Simulation summary

With r2SCAN, we obtain for Na8As2Te (space group No. 166) a density of 2.61 g/cm³, an energy above competing phases of 12 meV/atom and a cohesive energy of 2.21 eV/atom.
Calculations on SnWCa4O8 (space group No. 123) (fixed Sr4WSnO8 cell) with PBEsol yield a density of states within about 0.4 eV of the Fermi level of 0.203 states/eV per atom.
With HSE06 with spin–orbit coupling, we obtain for holes in sodium octafluorotantalate (Na3TaF8) (space group No. 15) (remark: The holes are so heavy that they may hop rather than move in bands, which the calculation assumes) a Seebeck coefficient at 900 K (doping 1e+18 per cm³) of 854 μV/K, a Seebeck coefficient at 900 K (doping 1e+19 per cm³) of 656 μV/K, a Seebeck coefficient at 900 K (doping 1e+20 per cm³) of 457 μV/K and a Seebeck coefficient at 900 K (doping 1e+21 per cm³) of 257 μV/K.
With r2SCAN+rVV10, we obtain for P-4m2 AlInAs2(100) [zincblende (110)] grown on I-42d copper gallium diselenide (101) a work of separation of 0.886 J/m², a shortest distance across of 2.29 Å and an interface dipole of -0.0214 eV.
Calculations on AuCaF5 (space group No. 2) with PBE0+SOC yield a volume of 18.6 Å³/atom.
Calculations on In2CO (space group No. 122) with HSE06 yield a volume of 16.3 Å³/atom.
Calculations on C18H21N (space group No. 2) with r2SCAN+rVV10 yield a hole mass (at 2° from b) of 3.1 m_e, a hole mass (at 7° from a) of 34 m_e and a hole mass (at 6° from the normal to the ab plane) of 49 m_e.
With r2SCAN, we obtain for Zn6Ni6Y (space group No. 71) a mean Bader basin volume (Y) of 14.3 Å³, a mean Bader basin volume (Ni) of 12.9 Å³ and a mean Bader basin volume (Zn) of 13.1 Å³.
Calculations on orthorhombic-I HfO2 (space group Pbca) with r2SCAN yield an electron mass (along b) of 1.0 m_e, an electron mass (along a) of 1.1 m_e and an electron mass (along c) of 3.2 m_e.
Calculations on theta-Al2O3 (space group C2/m) with a fit to the RPA's screening (on r2SCAN's bands) yield an inverse range of the screening of 1.47 Å⁻¹.
With r2SCAN, we obtain for IrSc3C4 (space group No. 12) a states at the Fermi level of 0.17 per eV per atom.
With TPSSh, we obtain for C10H8BrN3O2 (space group No. 11) a computed band gap of 3.16 eV.
Calculations on La2SiO5 (space group C2/c) with r2SCAN yield an energy above hull of 76 meV/atom, a cohesive energy of 6.87 eV/atom and a density of 4.93 g/cm³.
Calculations on GaZn6CuBa2 (space group No. 166) with r2SCAN yield a permittivity at 633 nm (ε1) of -6.6 and a permittivity at 633 nm (ε2) of 20.
Calculations on a Mg substitutional on Lu in lutetium stannate (Lu2Sn2O7) (space group No. 227) (growth conditions giving the lowest defect formation energy) with r2SCAN with HSE06 band edges yield a formation energy with Fermi level in mid gap of 0.99 eV.
With r2SCAN+rVV10 with HSE06 band edges, we obtain for tantalum(110)/Sr-terminated strontium zirconate (010) an electron barrier of 0.77 eV.
Calculations on InZn2Pd (space group No. 194) with r2SCAN yield a mean Bader basin volume (Pd) of 19.5 Å³, a mean Bader basin volume (Zn) of 15.1 Å³ and a mean Bader basin volume (In) of 19.2 Å³.
With r2SCAN, we obtain for Zr2ScYSb2 (space group No. 107) a resistivity times mean free path along worst axis of 26.0 ×10⁻¹⁶ Ω m² and a spin polarisation of current of 21 %.
With r2SCAN with spin–orbit coupling, we obtain for electrons in lithium hexafluoroaurate (LiAuF6) (space group No. 148) (remark: The electrons are so heavy that they may hop rather than move in bands, which the calculation assumes) a Seebeck coefficient at 900 K (doping 1e+18 per cm³) of -903 μV/K, a Seebeck coefficient at 900 K (doping 1e+19 per cm³) of -704 μV/K, a Seebeck coefficient at 900 K (doping 1e+20 per cm³) of -506 μV/K and a Seebeck coefficient at 900 K (doping 1e+21 per cm³) of -306 μV/K.
Calculations on Ga9Rh2 (space group No. 14) with r2SCAN yield an elastic constant (C46) of -3.0 GPa.
With r2SCAN, we obtain for AuPd2La2 (space group No. 127) a states at the Fermi level per eV per atom of its element (La 5d) of 1.14, a states at the Fermi level per eV per atom of its element (La 4f) of 0.11, a states at the Fermi level per eV per atom of its element (Pd 4d) of 0.12 and a states at the Fermi level per eV per atom of its element (Au 5d) of 0.10.
With r2SCAN, we obtain for Ba3P14 (space group P21/c) a vibrational free energy (50 K) of 43 meV/atom, a vibrational free energy (100 K) of 39 meV/atom, a vibrational free energy (200 K) of 22 meV/atom, a vibrational free energy (298 K) of -5 meV/atom, a vibrational free energy (600 K) of -127 meV/atom and a vibrational free energy (1000 K) of -347 meV/atom.
With HSE06 with spin–orbit coupling, we obtain for AlGaN (Al fraction 0.0625)/InAlN (In fraction 0.125) on a (0001) GaN substrate (remark: this method failed a lab check: barrier for holes) a hole barrier from the first layer into the second of 0.423 eV.
With r2SCAN, we obtain for barium metaniobate (BaNb2O6) (space group No. 38) a volume of 14.4 Å³/atom. Measurements on BaNb2O6 (P21/c) find a volume of 13.86 Å³/atom (diffraction).